DFT results

- Sr$_{3}$P (Pnma): r2SCAN+rVV10 states at the Fermi level per eV per atom of its element (Sr 4d) 0.13, states at the Fermi level per eV per atom of its element (P 3p) 0.031
- RbKNaCl$_{3}$ (P2$_{1}$/m): r2SCAN+rVV10 volume 29.2 Å³ per atom
- RbCdBr$_{2}$F (P2$_{1}$/m): r2SCAN+rVV10 electron density of states mass 0.40 m_e, effective density of conduction states at 300 K 6.3e+18 per cm³, distance to the next conduction band 0.91 eV, hole mass 5.0 m_e, hole density of states mass 13 m_e, effective density of valence states at 300 K 1.2e+21 per cm³
- Y5RhS4 (I4/mmm): r2SCAN meta-GGA interband ε2 (0.5 eV) 61, interband ε2 (0.75 eV) 34, interband ε2 (1 eV) 17, interband ε2 (1.25 eV) 9.7, interband ε2 (1.5 eV) 7.6, interband ε2 (2 eV) 5.6
- La2RhIrAs2O2 (P-4m2), 193Ir Mössbauer spectrum: r2SCAN meta-GGA isomer shift against Ir metal (Ir) -0.62 mm/s
- chalcopyrite ZnSnSb$_{2}$: r2SCAN+rVV10 vibrational free energy (50 K) 23 meV/atom, vibrational free energy (100 K) 16 meV/atom, vibrational free energy (200 K) -10 meV/atom, vibrational free energy (298 K) -47 meV/atom, vibrational free energy (600 K) -206 meV/atom, vibrational free energy (1000 K) -476 meV/atom
- TiIr$_{2}$Ge (Fm$\bar{3}$m): vdW-DF2 volume 16.4 Å³ per atom
- Pr$_{5}$GdO$_{8}$ (P3m1): HSE06 hybrid DFT (remark: 4f levels left out) theoretical least direct gap 1.29 eV
- AlAs (P4$_{2}$/mnm): r2SCAN meta-GGA bulk modulus 69 GPa [experiment: AlAs (F-43m): bulk modulus 74 GPa (X-ray diffraction in a diamond anvil cell)]
- Fe$_{2}$Co$_{3}$ (C2/m): r2SCAN meta-GGA energy of formation -0.11 eV per atom
- Al$_{3}$P$_{2}$Sb (I$\bar{4}$m2), -2% biaxial strain parallel to (001): DFT-LDA volume 22.1 Å³ per atom
- CuBiOTe (P4/nmm), +1.5% uniaxial strain along [100], other dimensions held: vdW-DF-cx density of states within about 0.2 eV of the Fermi level 0.118 states/eV per atom
- Nb2Mo4Ge3C3 (C2/c): r2SCAN meta-GGA electrons per atom (filled shells, Ge 4p) 2.7, band centre from the Fermi level (filled shells, Ge 4p) -3.66 eV, electrons per atom (filled shells, C 2p) 3.1, band centre from the Fermi level (filled shells, C 2p) -5.29 eV
- Rb2NaCoF6 (Immm): r2SCAN+U hole mass (along a) 8.9 m_e
- ordered Ba$_{0.75}$Sr$_{0.25}$AgP$_{0.5}$As$_{0.5}$ (Cm): DFT (PBEsol) bulk modulus 56 GPa
- Pd3VTe4 (R3m): r2SCAN+rVV10 electrons per atom (filled shells, Pd 4d) 9.3, band centre from the Fermi level (filled shells, Pd 4d) -3.18 eV, electrons per atom (filled shells, V 3d) 4.0, band centre from the Fermi level (filled shells, V 3d) -1.67 eV, electrons per atom (filled shells, Te 5s) 1.8, band centre from the Fermi level (filled shells, Te 5s) -11.74 eV
- C$_{2}$H$_{8}$N$_{6}$NiS$_{2}$ (P2$_{1}$/c): r2SCAN+rVV10 distance to the next valence band 0.00 eV
- Ge$_{6}$SiC (R3m), under uniaxial strain of +0.5% in the [0001] direction: DFT (PBEsol) lowest optical phonon at the zone centre (negative if imaginary) 53.93 cm⁻¹
- spinel CdSc$_{2}$S$_{4}$, conduction electrons: HSE06+SOC Seebeck coefficient at 900 K (doping 1e+18 per cm³) -491 μV/K, Seebeck coefficient at 900 K (doping 1e+19 per cm³) -296 μV/K, Seebeck coefficient at 900 K (doping 1e+20 per cm³) -127 μV/K
- LaRu$_{2}$Ga$_{2}$C (P4/mmm): r2SCAN-L (remark: doubtful: it includes the strain energy of another functional's geometry) energy of formation -0.48 eV per atom
- ordered K$_{0.5}$Na$_{1.5}$CuP (Pm): r2SCAN shifted to the HSE06 gap theoretical onset above band gap 0.50 eV, onset of direct absorption at 10 per μm 2.02 eV, efficiency of an ideal solar cell 0.5 μm thick by direct absorption 17.6 %
- Li2CaNpBr8 (P-1): r2SCAN+rVV10 effective density of valence states at 300 K 4.1e+20 per cm³, distance to the next valence band of its spin 0.03 eV, distance to the valence top of the other spin 0.28 eV
- In$_{2}$BiTe (R$\bar{3}$m): r2SCAN+rVV10 permittivity at 633 nm (ε1) -1.2, permittivity at 633 nm (ε2) 37
- GeSi (C2/m): r2SCAN meta-GGA energy of formation 0.06 eV per atom